Simulation summary

1. (100)-oriented LuBiO3 surface in Pnma, #62, 12.2 Å film: HSE06 surface EA 2.75 eV
2. LaPt2Al2 in P4/mmm, #123: r2SCAN product of resistivity and electron mean free path along the c direction 23.11 10⁻¹⁶ Ω m²
3. Ca24Hf3RuO32 in Pm-3m, #221: r2SCAN enthalpy of formation -3.22 eV/atom
4. MgBeSi2As4 in I-4, #82: r²SCAN shifted to the HSE06 gap calculated offset of the absorption onset above the band gap 0.50 eV, energy at which direct absorption first reaches 10 per micrometre 2.70 eV, optical absorption coefficient for vertical transitions at a wavelength of 589 nm 0.36 per μm, ideal solar cell efficiency for a 0.5 μm thick absorber with direct absorption only 15.1 %
5. Pt2GaSb in Pmn21, #31: r²SCAN+rVV10 ρ 13.58 g/cc, cohesive energy 5.06 eV/atom, electronic density of states at the Fermi level N(EF) 0.24 per eV per atom
6. Zr2Ir2SbAs in Pm: r2SCAN calculated direct gap Eg,dir with spin-orbit coupling included 0.89 eV
7. Cs2PbCl4 in C2/m: N12 (remark: doubtful: it relaxed to a cell whose proportions differ from the given one's by over 8%) atomic volume 37.2 A^3/atom
8. Zr4IrCu in I422, #97: r2SCAN width of the hyperbolic region 0.00 eV, interband ε2 averaged over 800–2500 nm 63
9. tetragonal TiAl(101) grown on rhombohedral ZnGeO3(0001): r²SCAN+rVV10 minimum distance across the interface d_min 2.25 angstrom, dipole-induced potential shift at the interface 0.75 eV
10. Cd4(BH4)I7 in P3m1, #156: r²SCAN+rVV10 K0 17 GPa
11. Sr5Ge2N6 in C2/c, #15, Sr vacancy, site 8f at 0.16 0.41 0.72: r²SCAN with HSE06 band edges (remark: further charges may be stable) free-to-bound emission linewidth at 300 K (electron capture in charge state -1) 0.47 eV
12. Zr2Rh in Cmcm, #63: r2SCAN width of the hyperbolic region 0.00 eV, interband ε2 averaged over 800–2500 nm 48
13. LaMgPd2Si2 in P-3m1: r2SCAN optical dielectric constant (real part, 633 nm) -1.9, imaginary part of the dielectric constant at a wavelength of 633 nm 7.4
14. SrAgZnF6 in C2/c, #15: r2SCAN shear modulus μ 19.6 GPa, Young's modulus of elasticity 53.2 GPa, ν 0.36, ρ 4.51 g/cc, K 60.8 GPa, elastic anisotropy (universal index) 1.7
15. Ba3Te2O9 in P63/mmc, at 600 K: r2SCAN frequency at which the normalised accumulated lattice thermal conductivity reaches 50% 52 cm⁻¹, frequency at which the normalised accumulated lattice thermal conductivity reaches 90% 347 cm⁻¹
16. Ba3ZnSi2 in P21/c: r2SCAN E above hull 42 meV/atom, cohesive energy 3.24 eV/atom, ρ 3.92 g/cc
17. CaZn6Ga6 in Immm, #71: r2SCAN C_abs/V of a small sphere in water (400–700 nm) 6.0 μm²/μm³, C_abs/V of a small sphere in water (700–1350 nm) 1.6 μm²/μm³
18. interface between Nb3Ge and SiGe(110): r2SCAN interfacial energy per unit area (γ_int) 0.47 J m-2
19. In4GeS4 in Pa-3, #205, holes: HSE06 maximum PF/τ at 300 K 13 ×10¹⁰ W/(m K² s)
20. AuScS2 in C2/m: r2SCAN hole effective mass at 8° from the normal to the bc plane 0.29 m₀, hole effective mass along the b axis 1.2 m₀, hole effective mass at 8° from the c axis 3.5 m₀
21. π-YBO3: PBEsol ΔSCF, scaled to measurement estimated E_abs (Ce³⁺, lowest 4f→5d) 3.48 eV
22. SnGeSe4 in C2/m, #12, +1.5% biaxial strain in the (100) plane, other dimensions held: BEEF-vdW minimum optical phonon frequency ω_min at the Γ point (imaginary modes negative) 65.07 cm⁻¹
23. C6H4BCl3N2Se in C2/m, #12, at 1.5 GPa: HSE06+D3(BJ) me* 2.29 m₀
24. Tl3CuMn2Cl8 in P-3m1: r²SCAN+U+rVV10 calculated min. direct gap 2.25 eV, calculated SOC-corrected band gap 1.82 eV